Calculated properties

| Formula | Symmetry | Case | measured | Functional | Remark | Result |
|---|---|---|---|---|---|---|
| PbCo(PO4)2 | C2/m | - | - | r2SCAN+U | - | density 5.14 g/cm³; formation energy with spin-orbit coupling -1.913 eV/atom |
| Mn3Pt | P-4m2 | - | Mn3Pt (cubic L1_2, Pm-3m): band gap 0 eV (metallic, no gap) | PBEsol | - | calculated band gap 0.00 eV |
| Mn3O2F4 | Pmn21 | - | - | r2SCAN+U | - | hole mass (along b) 3.1 m_e; hole mass (along c) 3.8 m_e; hole mass (along a) 3.8 m_e |
| ZnGaCl4 | P-1 | - | - | r2SCAN+rVV10 | - | energy above hull 80 meV/atom; cohesive energy 2.92 eV/atom; density 2.98 g/cm³ |
| BaLu2O4 | Pnma | Zr_Lu, 4c site (0.08, 0.25, 0.89), most favorable growth conditions for this defect | - | r2SCAN with HSE06 band edges | further charges may be stable | formation energy with Fermi level at valence band top (charge +1) -3.40 eV |
| Sr2Pt3Al8 | P42/nmc | - | - | r²SCAN | - | field gradient Vzz (Sr) -3.34 ×10²¹ V/m²; field gradient's asymmetry (Sr) 0.74; quadrupole coupling size (Sr) 24.6 MHz; highest NQR line (Sr) 3.91 MHz |
| Zr3TaN2 | Cmcm | - | - | r²SCAN | - | mean interband ε2 from 800 to 2500 nm 23 |
| Rh2NbGe | I4/mmm | - | - | r²SCAN | - | interband ε2 (0.5 eV) 32; interband ε2 (0.75 eV) 33; interband ε2 (1 eV) 38; interband ε2 (1.25 eV) 27; interband ε2 (1.5 eV) 28; interband ε2 (2 eV) 24 |
| La2HfRh4Ge3 | P-4m2 | biaxially strained by -2% in the (100) plane | - | MACE-MPA-0 (machine-learned potential) | - | volume 19.2 Å³/atom |
| C9H3Cl2NO2S | C2/c | at 3 GPa | - | DD-r2SCANH | - | calculated smallest direct gap 4.790 eV |
| Na3Ag3ZnF8 | R-3m | - | - | HSE06 | - | calculated band gap 3.76 eV |
| W0.5Mo0.5S2 | P63/mmc | random alloy | undoped W0.5Mo0.5S2 (alloy, P63/mmc): band gap 1.4 eV (photoluminescence at ambient conditions) | HSE06 | - | calculated band gap 1.53 eV |
| LaPd2Al | Pmmn | in the unit cell of SrPd2Al | - | HSE06 | - | calculated band gap 0.00 eV |
| Ba2SeTe | P4/mmm | - | - | HSE06 | - | volume 40.2 Å³/atom |
| BaSiN2 | Cmce | N on Si's site, in the growth that favours it most | - | r2SCAN with HSE06 band edges | - | formation energy with Fermi level at valence band top (charge +1) 4.92 eV |
| Pb2Sn2SeTe3 | R3m | biaxially strained by +1% in the (0001) plane | - | r²SCAN | doubtful: the cells may differ in a second way, such as a distortion that only some of them made, so their differences needn't come from the stated change | calculated smallest direct gap 0.505 eV |